First-principles data

We ran GGA-PBEsol on CoPt$_{2}$Si$_{6}$ in P$\bar{3}$m1 and found that its E$_{f}$ is -0.54 eV atom⁻¹.
We ran PBEsol+D3(BJ) on Na4H2O2BrCl in Pm and found that its E$_{f}$ is -1.62 eV atom⁻¹.
We ran r2SCAN+rVV10 on Rb$_{2}$MgThSe$_{4}$ in P2/m and found that its E$_{f}$ is -1.70 eV atom⁻¹.
We ran r²SCAN on Fe$_{5}$Pd$_{7}$ in C2/m and found that its E$_{f}$ is -0.11 eV atom⁻¹.
When SrY$_{2}$CrN$_{4}$ in Cmcm is calculated with r²SCAN, the E$_{f}$ is -1.40 eV atom⁻¹.
When NaAgCuBr$_{5}$ in C2/c is calculated with r2SCAN+U+rVV10, the E$_{f}$ is -0.65 eV atom⁻¹.
When AuInSb in I4mm is calculated with MS-B86bl (remark: doubtful: it includes the strain energy of another functional's geometry), the E$_{f}$ is 0.02 eV atom⁻¹.
We ran r²SCAN on Rb$_{3}$Cu$_{2}$HgF$_{9}$ in P$\bar{3}$m1 and found that its E$_{f}$ is -2.29 eV atom⁻¹.
We ran HSE on Sc4Sb3AsO12 in R3m and found that its E$_{f}$ is -2.45 eV atom⁻¹.
When Sn$_{3}$O$_{5}$ in P2$_{1}$/c is calculated with r2SCAN+rVV10, the E$_{f}$ is -1.82 eV atom⁻¹.
We ran r²SCAN on Ba$_{2}$CuSi$_{2}$O$_{7}$ in P$\bar{4}$2$_{1}$m and found that its E$_{f}$ is -2.81 eV atom⁻¹.
When HfFe$_{4}$Sb in F$\bar{4}$3m is calculated with r²SCAN, the E$_{f}$ is -0.12 eV atom⁻¹.
We ran r2SCAN+rVV10 on AgBiSe$_{3}$ in Cmcm and found that its E$_{f}$ is -0.17 eV atom⁻¹.
When InHgGaF$_{6}$ in P312 is calculated with PET-MAD-S 1.6 (machine-learned potential), the E$_{f}$ is -2.23 eV atom⁻¹.
When MgPt8 in I4/mmm is calculated with MACE-MPA-0 (machine-learned potential), the E$_{f}$ is -0.26 eV atom⁻¹.
We ran r²SCAN on Mg$_{2}$HfGeO$_{6}$ in R3 and found that its E$_{f}$ is -2.93 eV atom⁻¹.
We ran RPA@r2SCAN on Sc$_{2}$PtAg in P4/mmm and found that its E$_{f}$ is -0.77 eV atom⁻¹.
When TiFe in Pm-3m is calculated with r2SCAN-L, the E$_{f}$ is -0.37 eV atom⁻¹. As measured, TiFe (Pm-3m) has a formation enthalpy of -45 kJ/mol (298 K, solution calorimetry in liquid Al).
We ran r²SCAN on Ir$_{6}$Ge in C2/m and found that its E$_{f}$ is -0.07 eV atom⁻¹.
When Ba2SrTlO in P4/mmm is calculated with GGA-PBEsol, the E$_{f}$ is -1.30 eV atom⁻¹.
We ran r²SCAN on CoRhSi in Cmcm and found that its E$_{f}$ is -0.55 eV atom⁻¹.
We ran r²SCAN on Ag$_{3}$GaI$_{6}$ in C2 and found that its E$_{f}$ is -0.42 eV atom⁻¹.
We ran GGA-PBE on Ba3P3O10Cl in Pca21 and found that its E$_{f}$ is -2.70 eV atom⁻¹.
We ran r²SCAN on Zr5AgSb3 in P63/mcm and found that its E$_{f}$ is -0.71 eV atom⁻¹.